DFT results

formula & space group & system & functional & remark & result & measured \\
\hline
Ca2PtIn8 & P4/mmm & - & DFT-r2SCAN & - & calculated energy band gap 0.0 eV & - \\
F-43m GaAs(100) on Amm2 BaTiO3(100), fit 2 & - & - & r²SCAN+rVV10 & - & interfacial work of separation 1.32 J m⁻²; shortest distance across the interface 1.87 Å; interfacial dipole energy 0.155 eV & - \\
GaVO$_{4}$ & #9 & - & DFT-HSE06 & - & calculated energy band gap 5.0 eV & - \\
Ag$_{2}$CdSiSe$_{2}$S$_{2}$ & #5 & P at the Si position, in the growth regime where the defect forms most readily & r²SCAN with HSE06 band edges & further charges may be stable & defect formation energy of the +1 charge state for E$_{F}$ at the valence band edge -0.21 eV; defect formation energy of the 0 charge state for E$_{F}$ at the valence band edge 1.28 eV; defect formation energy of the -1 charge state for E$_{F}$ at the valence band edge 2.61 eV & - \\
melt-quenched amorphous Ga–As–Se (12 at.% Ga, 33 at.% As and 55 at.% Se) & - & - & r²SCAN+rVV10 & a learned potential made the glass; this method failed its lab check; its conductivities tend to be low & k$_{AF}$ (T = 100 K) 0.145 W/m-K; k$_{AF}$ (T = 150 K) 0.155 W/m-K; k$_{AF}$ (T = 200 K) 0.160 W/m-K; k$_{AF}$ (T = 250 K) 0.162 W/m-K; k$_{AF}$ (T = 400 K) 0.165 W/m-K; k$_{AF}$ (T = 500 K) 0.165 W/m-K & - \\
orthorhombic CsPbBr$_{3}$ & #62 & +1.6% [001] uniaxial strain, lateral dimensions fixed & DFT-r2SCAN & - & static relative permittivity 14 & unstrained CsPbBr3 (Pnma): static permittivity = 20.5 (MHz dielectric measurement) \\
a-Ge$_{0.5}$Hf$_{0.5}$O$_{1.45}$N$_{0.36}$ on a GaN substrate & - & - & r²SCAN with hybrid band edges & a learned potential made the glass & valence band offset of GaN with respect to Ge$_{0.5}$Hf$_{0.5}$O$_{1.45}$N$_{0.36}$ 0.482 eV & - \\
Hf6AlN & R-3 & - & DFT-r2SCAN & - & electric field gradient V$_{zz}$ at Hf -14.8 ×10²¹ V/m²; asymmetry parameter η of the Hf EFG tensor 0.84; magnitude of e²qQ/h at the Hf site 1208 MHz; highest zero-field quadrupole resonance frequency of the Hf nuclei 239 MHz; electric field gradient V$_{zz}$ at Al 0.86 ×10²¹ V/m²; asymmetry parameter η of the Al EFG tensor 0.00 & - \\
SrInAlF$_{6}$ & #149 & - & DFT-r2SCAN & - & calculated energy band gap 4.3 eV & - \\
Pnma SrZnO$_{2}$(100)/P6$_{3}$mc Al$_{4}$SiC$_{4}$(10$\bar{1}$0) & - & - & r²SCAN+rVV10 with HSE06 band edges & - & valence band offset of SrZnO$_{2}$ with respect to Al$_{4}$SiC$_{4}$ -0.51 eV; conduction band offset of SrZnO$_{2}$ with respect to Al$_{4}$SiC$_{4}$ 1.41 eV & - \\
ordered Hf$_{0.5}$Zr$_{0.5}$IrCoTl & #115 & - & DFT-HSE06 & - & ΔE$_{f}$ -0.4 eV atom⁻¹ & - \\
BaHfTe3 & Pnma & - & r²SCAN+rVV10 & - & energy separation between the two highest valence bands 0.00 eV & - \\
GaGeMoO$_{6}$ & #102 & - & r²SCAN+U & - & linear pressure coefficient of E$_{g}$ 4.1 meV/GPa; calculated volumetric deformation potential of the energy gap -1.01 eV; calculated hydrostatic deformation potential of the lowest direct gap (dE/d ln V) -0.93 eV; slope of ln(magnetic moment) vs. ln(volume) 0.57; modulus of hydrostatic compression 244 GPa & - \\
RbEuF$_{3}$ & #167 & - & DFT-HSE06 & - & calculated energy band gap 1.6 eV & - \\
ZnWO$_{4}$ & #14 & holes & HSE06 + SOC & - & Seebeck coefficient (1e+18 cm⁻³ doping, 300 K) 465 μV K⁻¹; Seebeck coefficient (1e+19 cm⁻³ doping, 300 K) 271 μV K⁻¹; Seebeck coefficient (1e+20 cm⁻³ doping, 300 K) 109 μV K⁻¹; Seebeck coefficient (1e+21 cm⁻³ doping, 300 K) 51 μV K⁻¹ & - \\
C$_{6}$H$_{13}$Cl$_{2}$NO$_{5}$ & #4 & - & DFT-HSE06 & - & calculated energy band gap 6.2 eV & - \\
Hf$_{2}$ZrSe$_{3}$Te$_{3}$ & #157 & - & DFT (LDA) & - & ΔE$_{f}$ -1.1 eV atom⁻¹ & - \\
Zr$_{4}$NbC$_{5}$ & #139 & W at the Nb position, substituted fraction x = 1/5 & DFT-HSE06 & - & density of states N(E) averaged over approximately E$_{F}$ ± 0.4 eV 0.180 states/eV per atom & - \\
HfTa$_{2}$CoB$_{3}$ & #63 & - & DFT-r2SCAN & - & compression modulus 244 GPa & - \\
BaAg$_{2}$Au & #160 & - & DFT-r2SCAN & - & absorption cross section per unit volume of a small sphere in water from 400 to 700 nm 30 μm²/μm³; absorption cross section per unit volume of a small sphere in water from 700 to 1350 nm 5.9 μm²/μm³ & - \\
CdZn2S2Se & R3m & - & DFT-r2SCAN & - & mean atomic volume 22 Å³ per atom & - \\
Ti$_{4}$InC$_{2}$P & #187 & - & DFT-PBEsol & - & ΔE$_{f}$ -0.9 eV atom⁻¹ & - \\
ErScSeS$_{2}$ & #62 & - & DFT-r2SCAN & - & mass density 5.31 g/cc; formation energy with respect to competing phases 26 meV/atom & - \\
Ba$_{2}$GaRuO$_{6}$ & #225 & - & DFT-r2SCAN & - & mean Ba Bader volume 20.1 Å3; mean Ga Bader volume 7.1 Å3; mean Ru Bader volume 9.8 Å3; mean O Bader volume 11.7 Å3 & - \\
C$_{10}$H$_{8}$N$_{2}$Se$_{2}$ & #14 & - & HSE06+D3(BJ) & - & calculated energy band gap 3.1 eV & - \\
melt-quenched amorphous tantalum-oxygen (28.6 at.% Ta and 71.4 at.% O) & - & W at the Ta position, avg. over sites & DFT-HSE06 & this method missed its lab check; a learned potential made the glass & vertical trap level above the valence band edge for q = -2 → -1 3.73 eV; unrelaxed charge transition level, energy below E$_{CBM}$, -2 → -1 in the -2 geometry 1.17 eV & - \\
melt-quenched amorphous Ge–Te–Se (48 at.% Ge, 14 at.% Te and 38 at.% Se) & - & - & r²SCAN with HSE06's shift & a learned potential made the glass & n at 1550 nm 3.737 & - \\
UTiI$_{6}$ & #12 & - & r²SCAN+U+rVV10 & - & bulk-to-shear modulus ratio 1.69; P-wave velocity V$_{P}$ 2.00 km/s; speed of sound (transverse waves) 1.15 km/s; average sound velocity 1.28 km/s; Debye temperature 110 K; amorphous limit of the lattice thermal conductivity 0.20 W/m-K & - \\
Li$_{2}$CuSn$_{2}$ & - & (001) film, t ≈ 10 Å, outermost Li atoms replaced with Ag & DFT-r2SCAN & - & work function Φ 4.5 eV & - \\
KTlZrF$_{6}$ & #163 & - & DFT-r2SCAN & - & distance to the convex hull 52 meV/atom; E$_{coh}$ 4.92 eV atom⁻¹; mass density 4.18 g/cc; heat of formation with spin-orbit effects included -3.354 eV atom⁻¹ & - \\
Ni$_{3}$PtN & #221 & - & DFT-r2SCAN & - & Ni 3d PDOS at E$_{F}$ (states/eV/Ni atom) 1.31; Pt 5d PDOS at E$_{F}$ (states/eV/Pt atom) 0.60; N 2p PDOS at E$_{F}$ (states/eV/N atom) 0.42 & - \\
Sr3Cu4Al4 & I-43m & - & DFT-r2SCAN & - & interband ε$_{2}$ at 3 eV 9.4; interband ε$_{2}$ at 5 eV 4.4 & - \\